DFT results

When Cr4Si2O7Cl2 (Pc) is calculated with r2SCAN+U, the energy above hull is 53 meV/atom and the density is 3.47 g/cm³.
We ran r2SCAN with HSE06 band edges on C_O in β-Li₃PO₄ (Wyckoff site 4b, x = 0.21, y = 0.69, z = 0.4, growth conditions minimizing the defect formation energy) and found that its formation energy with Fermi level at valence band top (charge +3) is -1.52 eV, its formation energy with Fermi level at valence band top (charge +1) is 1.90 eV, its formation energy with Fermi level at valence band top (charge 0) is 4.13 eV, its formation energy with Fermi level at valence band top (charge -1) is 9.04 eV and its formation energy with Fermi level at valence band top (charge -2) is 15.44 eV.
When KVOBr3Cl (P1) (-0.75% biaxial strain in the (001) plane) is calculated with GGA-PBEsol, the lowest optical phonon at the zone centre (negative if imaginary) is 56.09 cm⁻¹.
When a random alloy of Gd1.5Y1.5GaO6 (Cmc21) is calculated with HSE, the calculated band gap is 5.3 eV.
When MgTiO3 (R-3) is measured, the bulk modulus is 161 GPa (single crystal, high-pressure single-crystal X-ray diffraction). We ran PBEsol, under hydrostatic pressure on geikielite (MgTiO3) (R-3) and found that its bulk modulus is 170 GPa.
When KLiO₂ (#194) is calculated with r²SCAN, the magnetic moment is 0.0 μB per atom.
When Ti4GaP (P4/mcc) is calculated with r²SCAN, the quadrupole coupling size (Ga) is 19.6 MHz, the highest NQR line (Ga) is 9.80 MHz, the field gradient Vzz (P) is 8.33 ×10²¹ V/m² and the field gradient's asymmetry (P) is 0.00.
When V₃Fe (#223) is calculated with r²SCAN, the magnetic moment is 0.0 μB per atom.
We ran r²SCAN on Ni₃AgCuGa₃ (#25) (at 8 gigapascals) and found that its lattice constant a is 2.685 Å, its lattice constant b is 7.239 Å, its lattice constant c is 5.088 Å, its density is 9.348 g/cm³, its mean distance to the nearest neighbour is 2.427 Å and its shortest distance from Cu to its first shell of neighbours is 2.490 Å.
We ran HSE on the La_Zr–La_Zr pair in monoclinic ZrO₂ (#14) (remark: the host may rearrange around La_Zr–La_Zr(+2); the host may rearrange around La_Zr(+1)) and found that its binding energy (positive if they attract) (La_Zr(+1) + La_Zr(+1) → La_Zr–La_Zr(+2)) is 0.74 eV.
We ran r²SCAN on YAu2Sb (I4/mmm) (remark: metallic, and in good metals electrons carry most of the heat) and found that its bulk over shear modulus is 4.32, its longitudinal sound speed is 3.29 km/s, its transverse sound speed is 1.38 km/s, its mean sound speed is 1.56 km/s, its Debye temperature is 167 K and its minimum lattice thermal conductivity is 0.43 W/(m K).
We ran GGA-PBEsol on Ge₃N₄ (#220) and found that its calculated smallest direct gap is 1.916 eV.